Researchers measured ZrNi5 (F-43m, Z = 4) and found that its conventional cell volume is 303.5 Å³, or 12.64 Å³ per atom.
When SrFe2As2 (tetragonal ThCr2Si2-type (122), I4/mmm, Z = 2, powder X-ray diffraction) is measured, the conventional cell volume is 191.2 Å³, or 19.12 Å³ per atom.
Researchers measured PaO2 (Fm-3m, 12 atoms per cell, diffraction) and found that its conventional cell volume is 168 Å³, or 14.00 Å³ per atom.
When GdAuCu4 (AuBe5 type, F-43m, 24 atoms per cell, 298 K, annealed at 500 C, value read from a graph, X-ray powder diffraction) is measured, the conventional cell volume is 363.7 Å³, or 15.15 Å³ per atom.